{"formula": "SnKSb", "sg": "P63mc", "xc": "r2SCAN+rVV10 and r2SCAN", "remark": "signs depend on the cell's orientation", "piezoelectric stress coefficient e15 [C m⁻²]": -0.06, "piezoelectric stress coefficient e31 [C m⁻²]": -0.17, "piezoelectric stress coefficient e33 [C m⁻²]": 0.06}
{"formula": "CuSb", "sg": "Cmcm", "xc": "DFT (r2SCAN)", "imaginary part of the dielectric constant due to interband transitions at 3 eV": 6.7, "imaginary part of the dielectric constant due to interband transitions at 5 eV": 8.1}
{"formula": "Pb2ScBiSn2O9", "sg": "Cmmm", "case": "on the lattice of Ba2ScBiSn2O9", "xc": "MS2", "calculated E_g (direct) [eV]": 2.114}
{"formula": "rhombohedral AlLaO3", "sg": "R-3c", "case": "N-on-O substitution (N_O), in the growth environment that most promotes this defect", "xc": "r2SCAN with HSE06 band edges", "remark": "further charges may be stable", "formation energy E_f of the defect with charge +3 for a Fermi level at the top of the valence band [eV]": -1.41, "formation energy E_f of the defect with charge 0 for a Fermi level at the top of the valence band [eV]": 2.05, "formation energy E_f of the defect with charge -1 for a Fermi level at the top of the valence band [eV]": 4.09}
{"formula": "Pb2Lu", "sg": "I4/mmm", "xc": "r2SCAN+rVV10+SOC", "volume per atom [A^3/atom]": 27.2, "expt.": "volume 30.03 Å³/atom (diffraction)"}
{"formula": "Bi3NbO7", "sg": "P-1", "case": "O vacancy, site 2i at 0.28 0.04 0.43", "xc": "DD-RSH-CAM", "remark": "further charges may be stable; By its imaginary polar vibration the perfect crystal would distort at 0 K, and these numbers are for the undistorted form", "(0/2+) defect level above the top of the valence band [eV]": 3.15, "(0/2+) defect level below the bottom of the conduction band [eV]": 0.90}
{"formula": "Th2LiNa3Te6", "sg": "C2/m", "xc": "r2SCAN+rVV10", "effective mass of electrons [m₀]": 0.72}
{"formula": "Cs4H3F", "sg": "I4/mmm", "xc": "DD-r2SCANH+SOC", "calculated electronic band gap [eV]": 4.94}
{"formula": "PbThI6", "sg": "P-31c", "xc": "r2SCAN+rVV10", "rigidity modulus [GPa]": 8.5, "E-modulus [GPa]": 22.1, "negative ratio of transverse to axial strain": 0.30, "ρ [g/cm³]": 5.62, "hydrostatic bulk modulus [GPa]": 18.2, "universal anisotropy index (5G_V/G_R + K_V/K_R − 6)": 0.48}
{"formula": "TiNiAg", "sg": "I4mm", "xc": "DFT (r2SCAN)", "remark": "metallic, and in good metals electrons carry most of the heat", "ratio of bulk to shear moduli (K/G)": 2.53, "longitudinal elastic wave velocity (v_l) [km/s]": 5.30, "sound velocity v_T (shear mode) [km/s]": 2.70, "average acoustic velocity [km/s]": 3.02, "Debye temperature θ_D [K]": 369, "κ_min [W/(m K)]": 1.0}
{"formula": "CoMn4O8", "sg": "C2/m", "case": "at 300 K", "xc": "r2SCAN+U", "single-grain lattice thermal conductivity κ_l (a axis, 100 nm grain) [W/(m K)]": 8.7, "grain-interior phonon thermal conductivity parallel to b at 100 nm grain size [W/(m K)]": 11, "c-axis lattice thermal conductivity of a single 100 nm grain [W/(m K)]": 4.0}
{"formula": "Ir7Mg", "sg": "Fm-3m", "xc": "DFT (r2SCAN)", "remark": "metallic, and in good metals electrons carry most of the heat", "ratio of bulk to shear moduli (K/G)": 1.73, "longitudinal elastic wave velocity (v_l) [km/s]": 5.35, "sound velocity v_T (shear mode) [km/s]": 3.05, "average acoustic velocity [km/s]": 3.39, "Debye temperature θ_D [K]": 417, "κ_min [W/(m K)]": 1.1}